In the laboratory, Sm (rhombohedral, Sm type, R-3m, 9 atoms per cell, hexagonal axes) shows a unit cell volume of 297.9 Å³.
According to lab measurements, TlSbO3 (2Hb, P6322, 20 atoms per cell) has a unit cell volume of 348 Å³.
According to lab measurements, K3Bi (LT, Na3As type, P63/mmc, 8 atoms per cell, phase stable below 673 K) has a unit cell volume of 361.4 Å³.
In the laboratory, ZnCr2S4 (Fd-3m, Z = 8, diffraction) shows a unit cell volume of 992.1 Å³.
In the laboratory, NiSn (NiAs type, P63/mmc, Z = 2) shows a unit cell volume of 72.7 Å³.
In the laboratory, AuF5 (Pnma, Z = 8, diffraction) shows a unit cell volume of 682.3 Å³.
In the laboratory, ScVO4 (zircon, I41/amd, 24 atoms per cell) shows a unit cell volume of 281.6 Å³.
In the laboratory, CrSi (P213, Z = 4) shows a unit cell volume of 97.78 Å³.
According to lab measurements, NdP (Fm-3m, 8 atoms per cell, diffraction) has a unit cell volume of 197.7 Å³.
In the laboratory, TmPO4 (zircon, I41/amd, 24 atoms per cell) shows a unit cell volume of 281 Å³.
In the laboratory, CdC2N4H8S2Cl2 (Pmn21, 38 atoms per cell, 293 K, diffraction) shows a unit cell volume of 494 Å³.
According to lab measurements, PdB2O4 (CuB2O4 type, I-42d, Z = 12, single crystal) has a unit cell volume of 777.4 Å³.
According to lab measurements, C8H6N6NiZn (C2/c, Z = 4, 291 K, diffraction) has a unit cell volume of 1228 Å³.
In the laboratory, RbBr (NaCl structure, Fm-3m, 8 atoms per cell, x-ray diffraction) shows a unit cell volume of 324 Å³.
In the laboratory, V6Si5 (Ibam, Z = 4, diffraction) shows a unit cell volume of 581.8 Å³.
According to lab measurements, MnF2 (rutile, P42/mnm, Z = 2) has a unit cell volume of 77.79 Å³.